Rh8Ru in I4/mmm | r2SCAN | mean Bader basin volume (Ru): 13.2 Å³ | mean Bader basin volume (Rh): 13.8 Å³
ZnSeO3 in Pnma | GW (G₀W₀@r²SCAN) | theoretical least direct gap: 6.13 eV | quasiparticle weight at valence top: 0.79 | quasiparticle weight at conduction bottom: 0.83 | theoretical band gap with spin-orbit coupling: 5.89 eV | theoretical least direct gap with spin-orbit coupling: 6.13 eV
Ta2CoF12 in P-1 | r²SCAN+U+rVV10 | hole mass within layers: 15 m_e | hole density of states mass: 11 m_e | effective density of valence states at 300 K: 8.6e+20 per cm³ | distance to the next valence band of its spin: 0.00 eV | distance to the valence top of the other spin: 1.06 eV
SrBa2O3 in Immm | r²SCAN+rVV10 | bulk modulus: 83 GPa
Ga6Rh7La4 in Im-3m | r2SCAN | states at the Fermi level per eV per atom of its element (La 5d): 0.38 | states at the Fermi level per eV per atom of its element (La 4f): 0.051 | states at the Fermi level per eV per atom of its element (Rh 4d): 0.36 | states at the Fermi level per eV per atom of its element (Ga 4s): 0.025 | states at the Fermi level per eV per atom of its element (Ga 4p): 0.53
ErSi2 in P6/mmm | PBEsol | energy of formation: -0.6 eV/atom
Cu2CdGeTe2Se2 in C2, N on Se's site, in the growth that favours it most | r²SCAN+rVV10 with HSE06 band edges | formation energy with Fermi level in mid gap: 2.49 eV
Ge5TeSe4 in C2/m, negative charge carriers (e⁻) | HSE06 + spin-orbit coupling | highest power factor over relaxation time (300 K): 31 ×10¹⁰ W/(m K² s) | highest power factor over relaxation time (600 K): 100 ×10¹⁰ W/(m K² s) | highest power factor over relaxation time (900 K): 180 ×10¹⁰ W/(m K² s)
Ni2RhGe in P21 | r2SCAN | electrons per atom (filled shells, Ge 4p): 3.0 | band centre from the Fermi level (filled shells, Ge 4p): -4.74 eV
rock-salt CaSe | OFR2 (remark: without LO-TO splitting) | top optical phonon: 186 cm-1; vs experimental value: highest zone-centre phonon = 168 cm⁻¹ (single crystal, infrared reflection)
GdLiSe2 in R-3m | HSE06 | theoretical band gap: 2.4 eV
CaZnO2 in Pna21, N on O's site, site 4a at 0.1 0.14 0.45, in the growth that favours it most | r²SCAN with HSE06 band edges | formation energy with Fermi level at valence band top (charge +1): 1.60 eV | formation energy with Fermi level at valence band top (charge 0): 2.61 eV | formation energy with Fermi level at valence band top (charge -1): 4.81 eV